First-principles data

ScW₄N₆ (scandium tungsten nitride) (P-31m) | r²SCAN | shear modulus G: 195 GPa | elastic modulus: 483 GPa
Rb₂HfF₆ (rubidium hexafluorohafnate(IV)) (P-3m1) | r²SCAN+rVV10 | shear modulus G: 18 GPa | elastic modulus: 45 GPa
BaThAs₂ (barium thorium arsenide) (Fd-3m) | r²SCAN+rVV10 | shear modulus G: 39 GPa | elastic modulus: 97.3 GPa
Er₂Be₆O₉ (erbium beryllium oxide) (C2) | PBE | shear modulus G: 83 GPa | elastic modulus: 209 GPa
VMoC₂ (vanadium molybdenum carbide) (P6₃/mmc) | r²SCAN | shear modulus G: 229 GPa | elastic modulus: 554 GPa
LaCoAl₄ intermetallic (Pmma) | r²SCAN | shear modulus G: 66 GPa | elastic modulus: 158 GPa
Sr₃IrCl₃ (strontium iridium chloride) (Pm-3m) | r²SCAN | shear modulus G: 24 GPa | elastic modulus: 59 GPa
Mo₄P₃Si (P-6m2) | r²SCAN | shear modulus G: 136 GPa | elastic modulus: 339 GPa
TbRu₃B₂ (terbium ruthenium boride) (P6/mmm) | PBE | shear modulus G: 106.8 GPa | elastic modulus: 276 GPa
galena (lead monosulfide) (Fm-3m) | r²SCAN+rVV10 | shear modulus G: 33 GPa | elastic modulus: 84 GPa [lab value: shear modulus = 31.9 GPa (295 K, Voigt-Reuss-Hill average of measured elastic constants), Young's modulus = 68.95 GPa (polycrystal, PECS sintered, resonant ultrasound spectroscopy)]
Cs₂Mn₃Ag₁₄ intermetallic (R-3m) | r²SCAN | shear modulus G: 17 GPa | elastic modulus: 47 GPa
KI (potassium iodide) (Pm-3m) | r²SCAN+rVV10 | shear modulus G: 9 GPa | elastic modulus: 22 GPa [lab value: KI (Fm-3m): shear modulus = 5.96 GPa; KI (NaCl structure, Fm-3m): Young's modulus = 15.34 GPa (polycrystal, 298 K, Voigt-Reuss-Hill average of single-crystal constants, from single-crystal elastic constants)]
VWB (vanadium tungsten boride) (Cmcm) | PBE | shear modulus G: 176 GPa | elastic modulus: 438 GPa
CaFe₂P₂ (calcium iron phosphide) (I4/mmm) | r²SCAN | shear modulus G: 40 GPa | elastic modulus: 99 GPa
Tl₂CdTe₄ (thallium cadmium telluride) (I-4) | r²SCAN+rVV10 | shear modulus G: 13 GPa | elastic modulus: 34 GPa
EuNi₄B (europium nickel boride) (P6/mmm) | PBE | shear modulus G: 66 GPa | elastic modulus: 171 GPa
Gd₂H₃S₃Sc (P-62m) | r²SCAN | shear modulus G: 74 GPa | elastic modulus: 177 GPa
B₂O₆ScY (R-3) | r²SCAN | shear modulus G: 70 GPa | elastic modulus: 184 GPa
GdRu₂AlC (gadolinium ruthenium aluminum carbide) (Cmcm) | r²SCAN | shear modulus G: 57 GPa | elastic modulus: 153 GPa
HfTa3C4 (Pm-3m) | r²SCAN | shear modulus G: 227.6 GPa | elastic modulus: 551 GPa
KCu₂TaSe₄ (potassium copper tantalum selenide) (Ama2) | r²SCAN+rVV10 | shear modulus G: 12 GPa | elastic modulus: 32 GPa
Li3Ta2S4Cl (R-3m) | r²SCAN | shear modulus G: 54 GPa | elastic modulus: 132 GPa
KO₈P₂Sb (R-3) | r²SCAN | shear modulus G: 29 GPa | elastic modulus: 66 GPa
Cu3Au-type Ir₃Nb | r²SCAN | shear modulus G: 223 GPa | elastic modulus: 548 GPa
NiGa2 (Fm-3m) | r²SCAN | shear modulus G: 43 GPa | elastic modulus: 115 GPa
BBeCu₅F₁₆Li (P-1) | r²SCAN+rVV10 | shear modulus G: 26 GPa | elastic modulus: 69 GPa
Hg₂Ti₄N₃ (mercury titanium nitride) (P-3m1) | r²SCAN | shear modulus G: 65.5 GPa | elastic modulus: 174 GPa
NaLiTa₂O₆ (sodium lithium tantalum oxide) (P-31m) | r²SCAN | shear modulus G: 32 GPa | elastic modulus: 83 GPa
GdRu3B2 (P6/mmm) | r²SCAN | shear modulus G: 99.9 GPa | elastic modulus: 262 GPa
Ba2MgO3 (Cmc21) | r²SCAN | shear modulus G: 27 GPa | elastic modulus: 71 GPa
Mo6Cr2CN (Fm-3m) | r²SCAN | shear modulus G: 113 GPa | elastic modulus: 295 GPa
FeBe2 (Fd-3m) | r²SCAN | shear modulus G: 153.2 GPa | elastic modulus: 345 GPa